DFT results

TlSr2MoReTcO12 (C2/c) / r2SCAN (remark: the magnetic order is undecided) / magnetization M 0.06 Bohr magnetons per atom
NaMn2O4 (Pnma) / r2SCAN+U / C44 69.4 GPa / C55 55.2 GPa / C66 72.4 GPa
ZnP (Pbca), electrons / HSE06 with spin–orbit coupling / (S²σ/τ)_max at T = 300 K 21 ×10¹⁰ W/(m K² s) / (S²σ/τ)_max at T = 600 K 55 ×10¹⁰ W/(m K² s) / (S²σ/τ)_max at T = 900 K 93 ×10¹⁰ W/(m K² s)
Ag3Sn(100) (Pmmn)/Sr2NI(11-20) (R-3m) / r2SCAN+rVV10 (remark: this method failed a lab check: work of separation) / ideal work of separation 0.831 J/m^2
InLa2 (No. 187), (11-20)-oriented surface, outermost layer InLa2, subsurface InLa2 / r2SCAN / surface energy σ 0.79 J/m^2
TiPt3Al2 (P-3m1) / r2SCAN / bandgap calculated with spin–orbit coupling (SOC) 0.00 eV
cubic double perovskite Ba2O6WZn / r2SCAN / barium electric field gradient (Vzz) 0.00 ×10²¹ V/m² / zinc electric field gradient (Vzz) 0.00 ×10²¹ V/m² / tungsten electric field gradient (Vzz) 0.00 ×10²¹ V/m² / oxygen electric field gradient (Vzz) 3.11 ×10²¹ V/m² / η of the EFG at O 0.00 / magnitude of the O quadrupole coupling constant 1.92 MHz
BaBAsS4 (Pnma) / r2SCAN+rVV10 / vibrational free energy F_vib at T = 50 K 48 meV/atom / vibrational free energy F_vib at T = 100 K 44 meV/atom / vibrational free energy F_vib at T = 200 K 27 meV/atom / vibrational free energy F_vib at T = 298 K 0.0 meV/atom / vibrational free energy F_vib at T = 600 K -121 meV/atom / vibrational free energy F_vib at T = 1000 K -339 meV/atom
GaNi8Si2 (No. 12) / r2SCAN / energy width ΔE of the hyperbolic window 0.00 eV / ⟨ε2^inter⟩ (800–2500 nm) 38
chalcopyrite AlCuSe2, (102)-oriented surface / r2SCAN / surface energy σ 0.53 J/m^2
LaScSi (No. 139), (101)-oriented surface, outermost layer half a layer of Sc, subsurface La / r2SCAN / outward shift δz of outer Sc atoms with respect to mid-slab -0.13 Å
K3Pu2S6Tl (No. 12) / r2SCAN+rVV10 / thallium electric field gradient (Vzz) 7.01 ×10²¹ V/m² / η of the EFG at Tl 0.51
FePt3 (No. 139) / LDA (remark: doubtful: it includes the strain energy of another functional's geometry) / formation energy -0.09 eV per atom; vs measured: FePt3 (Pm-3m): formation enthalpy -82.78 kJ/mol (high-temperature direct synthesis calorimetry)
GeHfNa2Se4 (No. 10), neutral Na vacancy (V_Na) (site 2 of 2), 32-site supercell / TASK / computed maximum gap around the Fermi energy 1.060 eV / computed energy separation between the highest filled and lowest empty states 0.000 eV
clinopyroxene CaGe2MgO6, (001)-oriented surface, outermost layer O, subsurface O, O and Ge / r2SCAN / outward shift δz of outer O atoms with respect to mid-slab -0.56 Å
Cd3Hg3MgS7 (No. 8), Au incorporated on the Hg sublattice (Au_Hg) (site 3 of 3), doped with 16.7% gold / HSE06 / computed maximum gap around the Fermi energy 1.129 eV / computed energy separation between the highest filled and lowest empty states 0.000 eV